{"compound": "CsCl-type ZrRu", "measured": "formation enthalpy -137 kJ/mol (calorimetry)", "method": "r2SCAN", "E_form [eV atom⁻¹]": -0.7}